DFT results

copper hydride (P6_3mc) by RPBE → shear modulus of a randomly oriented polycrystal 31.8 GPa, polycrystalline elastic modulus E 86.1 GPa, effective isotropic Poisson ratio 0.354, single-crystal elastic constant C11 140 GPa, single-crystal elastic constant C12 77.2 GPa, single-crystal elastic constant C13 77.1 GPa
PrFe4P12 (Im-3) by optB88-vdW → shear modulus of a randomly oriented polycrystal 116 GPa, polycrystalline elastic modulus E 276 GPa, effective isotropic Poisson ratio 0.192, single-crystal elastic constant C11 312 GPa, single-crystal elastic constant C12 67.8 GPa, single-crystal elastic constant C13 67.8 GPa
CsCl-type ammonium chloride (P-43m) by SCAN → shear modulus of a randomly oriented polycrystal 14.8 GPa, polycrystalline elastic modulus E 37.7 GPa, effective isotropic Poisson ratio 0.272, single-crystal elastic constant C11 48.4 GPa, single-crystal elastic constant C12 17.2 GPa, single-crystal elastic constant C13 17.2 GPa
KI (Fm-3m) by AM05 → shear modulus of a randomly oriented polycrystal 5.51 GPa, polycrystalline elastic modulus E 14.0 GPa, effective isotropic Poisson ratio 0.266, single-crystal elastic constant C11 22.6 GPa, single-crystal elastic constant C12 3.6 GPa, single-crystal elastic constant C13 3.6 GPa; vs experiment: shear modulus 5.8 GPa (polycrystal, 298 K), Young's modulus 14 GPa, Poisson's ratio 0.29 (polycrystal, 298 K), C11 26.7 GPa (adiabatic), C12 4.3 GPa (cubic, single crystal, 298 K)
goslarite (ZnSO4·7H2O) by PBEsol → shear modulus of a randomly oriented polycrystal 13.2 GPa, polycrystalline elastic modulus E 34.4 GPa, effective isotropic Poisson ratio 0.304, single-crystal elastic constant C11 44.5 GPa, single-crystal elastic constant C12 22.6 GPa, single-crystal elastic constant C13 22.1 GPa
B1 strontium oxide by optB88-vdW → shear modulus of a randomly oriented polycrystal 59.1 GPa, polycrystalline elastic modulus E 146 GPa, effective isotropic Poisson ratio 0.235, single-crystal elastic constant C11 183 GPa, single-crystal elastic constant C12 46.6 GPa, single-crystal elastic constant C13 46.6 GPa; vs experiment: shear modulus 58.7 GPa (300 K, Hill average of single-crystal elastic constants), Young's modulus 143 GPa (cubic, polycrystal, 293 K, isotropic average from single-crystal data), Poisson's ratio 0.21 (cubic, polycrystal, 293 K), C11 160.1 GPa (cubic, single crystal, 300 K), C12 43.5 GPa (cubic, single crystal, 300 K)
FeGe(OH)6 (P1) by B3LYP → shear modulus of a randomly oriented polycrystal 46.5 GPa, polycrystalline elastic modulus E 115 GPa, effective isotropic Poisson ratio 0.237
B27 iron monoboride by revTPSS → shear modulus of a randomly oriented polycrystal 156 GPa, polycrystalline elastic modulus E 402 GPa, effective isotropic Poisson ratio 0.285, single-crystal elastic constant C11 404 GPa, single-crystal elastic constant C12 277 GPa, single-crystal elastic constant C13 198 GPa; vs experiment: Young's modulus 588.4 GPa (orthorhombic), Poisson's ratio 0.15
B1 lithium chloride by r2SCANh → shear modulus of a randomly oriented polycrystal 24.0 GPa, polycrystalline elastic modulus E 58.7 GPa, effective isotropic Poisson ratio 0.220, single-crystal elastic constant C11 60.9 GPa, single-crystal elastic constant C12 22.0 GPa, single-crystal elastic constant C13 22.0 GPa; vs experiment: shear modulus 20.04 GPa (rock salt, 300 K, Hill average of single-crystal constants, ultrasonic pulse), Young's modulus 47.97 GPa (NaCl structure, polycrystal, 298 K, Voigt-Reuss-Hill average of single-crystal constants, from single-crystal elastic constants), Poisson's ratio 0.248 (rock salt, 295 K, Hill average of single-crystal constants, ultrasonic pulse), C11 49.27 GPa (single crystal, 295 K), C12 22.8 GPa (NaCl structure, single crystal, 298 K, adiabatic, ultrasonic)
ScAlO3 perovskite (Pnma) by revTPSS → shear modulus of a randomly oriented polycrystal 126 GPa, polycrystalline elastic modulus E 316 GPa, effective isotropic Poisson ratio 0.258, single-crystal elastic constant C11 436 GPa, single-crystal elastic constant C12 152 GPa, single-crystal elastic constant C13 136 GPa; vs experiment: shear modulus 140 GPa (perovskite, isotropic aggregate)
Ti2InC MAX phase by r²SCAN → shear modulus of a randomly oriented polycrystal 106 GPa, polycrystalline elastic modulus E 254 GPa, effective isotropic Poisson ratio 0.194, single-crystal elastic constant C11 306 GPa, single-crystal elastic constant C12 70.8 GPa, single-crystal elastic constant C13 57.5 GPa
PbFeO(BO3) (Pnma) by BEEF-vdW → shear modulus of a randomly oriented polycrystal 28.0 GPa, polycrystalline elastic modulus E 70.7 GPa, effective isotropic Poisson ratio 0.262, single-crystal elastic constant C11 42.1 GPa, single-crystal elastic constant C12 22.9 GPa, single-crystal elastic constant C13 53.9 GPa
disilicon dinitride oxide (Cmc2_1) by revPBE → shear modulus of a randomly oriented polycrystal 93.7 GPa, polycrystalline elastic modulus E 228 GPa, effective isotropic Poisson ratio 0.214, single-crystal elastic constant C11 306 GPa, single-crystal elastic constant C12 82.0 GPa, single-crystal elastic constant C13 52.8 GPa; vs experiment: shear modulus 100 GPa (ceramic, 99.6% dense), Young's modulus 220 GPa (ceramic, hot-pressed), Poisson's ratio 0.2 (polycrystal, 100% dense, ultrasonic pulse-echo overlap and resonance)
PbBi2S4 (Pnma) by optB86b-vdW → shear modulus of a randomly oriented polycrystal 26.7 GPa, polycrystalline elastic modulus E 68.7 GPa, effective isotropic Poisson ratio 0.284, single-crystal elastic constant C11 78.6 GPa, single-crystal elastic constant C12 35.7 GPa, single-crystal elastic constant C13 31.0 GPa
indium vanadate (Cmcm) by r2SCAN+rVV10 → shear modulus of a randomly oriented polycrystal 45.3 GPa, polycrystalline elastic modulus E 116 GPa, effective isotropic Poisson ratio 0.281, single-crystal elastic constant C11 220 GPa, single-crystal elastic constant C12 69.5 GPa, single-crystal elastic constant C13 80.5 GPa
AlB2-type magnesium diboride (P6/mmm) by B3LYP → shear modulus of a randomly oriented polycrystal 120 GPa, polycrystalline elastic modulus E 283 GPa, effective isotropic Poisson ratio 0.182, single-crystal elastic constant C11 432 GPa, single-crystal elastic constant C12 51.7 GPa, single-crystal elastic constant C13 25.6 GPa; vs experiment: shear modulus 115.6 GPa (polycrystal, 295 K, resonant ultrasound spectroscopy), Young's modulus 273.5 GPa (ceramic, resonant ultrasound spectroscopy), Poisson's ratio 0.181 (ceramic, resonant ultrasound spectroscopy)
body-centered cubic tungsten by rVV10 → shear modulus of a randomly oriented polycrystal 151 GPa, polycrystalline elastic modulus E 388 GPa, effective isotropic Poisson ratio 0.284, single-crystal elastic constant C11 508 GPa, single-crystal elastic constant C12 196 GPa, single-crystal elastic constant C13 196 GPa; vs experiment: shear modulus 150 GPa (approximate), Young's modulus 411 GPa (fiber), Poisson's ratio 0.28 (polycrystal, 295 K), C11 502 GPa (single crystal, 298 K), C12 198 GPa (bcc, single crystal, 298 K)
rhombohedral boron carbide by optB86b-vdW → shear modulus of a randomly oriented polycrystal 174 GPa, polycrystalline elastic modulus E 416 GPa, effective isotropic Poisson ratio 0.194, single-crystal elastic constant C11 496 GPa, single-crystal elastic constant C12 116 GPa, single-crystal elastic constant C13 74.8 GPa; vs experiment: shear modulus 188 GPa (ceramic, hot-pressed, 99.6% dense, resonance frequency), Young's modulus 450 GPa (technical ceramic), Poisson's ratio 0.17 (ceramic, hot pressed)
ω-tungsten diboride by r²SCAN → shear modulus of a randomly oriented polycrystal 239 GPa, polycrystalline elastic modulus E 580 GPa, effective isotropic Poisson ratio 0.213, single-crystal elastic constant C11 624 GPa, single-crystal elastic constant C12 148 GPa, single-crystal elastic constant C13 197 GPa
fluorite uranium dioxide by revPBE+D3 → shear modulus of a randomly oriented polycrystal 90.3 GPa, polycrystalline elastic modulus E 236 GPa, effective isotropic Poisson ratio 0.307, single-crystal elastic constant C11 377 GPa, single-crystal elastic constant C12 118 GPa, single-crystal elastic constant C13 118 GPa; vs experiment: shear modulus 83 GPa (isotropic average of measured elastic constants), Young's modulus 193 GPa (ceramic, typical value), Poisson's ratio 0.3, C11 396 GPa (fluorite, single crystal), C12 116 GPa (fluorite, single crystal, 298 K)
HoPO4 (I41/amd) by AM05 → shear modulus of a randomly oriented polycrystal 66.0 GPa, polycrystalline elastic modulus E 172 GPa, effective isotropic Poisson ratio 0.305, single-crystal elastic constant C11 270 GPa, single-crystal elastic constant C12 30.1 GPa, single-crystal elastic constant C13 98.8 GPa; vs experiment: Young's modulus 170 GPa (polycrystal, 98% dense), Poisson's ratio 0.299 (polycrystal, 98% dense)
perovskite YTiO3 (Pnma) by r2SCAN+rVV10 → shear modulus of a randomly oriented polycrystal 85.6 GPa, polycrystalline elastic modulus E 225 GPa, effective isotropic Poisson ratio 0.312, single-crystal elastic constant C11 326 GPa, single-crystal elastic constant C12 155 GPa, single-crystal elastic constant C13 168 GPa
Ta4AlC3 (P63/mmc) by vdW-DF2 → shear modulus of a randomly oriented polycrystal 132 GPa, polycrystalline elastic modulus E 327 GPa, effective isotropic Poisson ratio 0.241, single-crystal elastic constant C11 385 GPa, single-crystal elastic constant C12 132 GPa, single-crystal elastic constant C13 133 GPa; vs experiment: shear modulus 132 GPa, Young's modulus 324 GPa, Poisson's ratio 0.23 (β)
cubic Laves phase HfV2 by optB88-vdW → shear modulus of a randomly oriented polycrystal 2.99 GPa, polycrystalline elastic modulus E 8.91 GPa, effective isotropic Poisson ratio 0.490, single-crystal elastic constant C11 156 GPa, single-crystal elastic constant C12 147 GPa, single-crystal elastic constant C13 147 GPa; vs experiment: Poisson's ratio 0.37 (300 K, ultrasonic), C11 128 GPa (Laves C15, 200 K), C12 102 GPa (Laves C15, 200 K)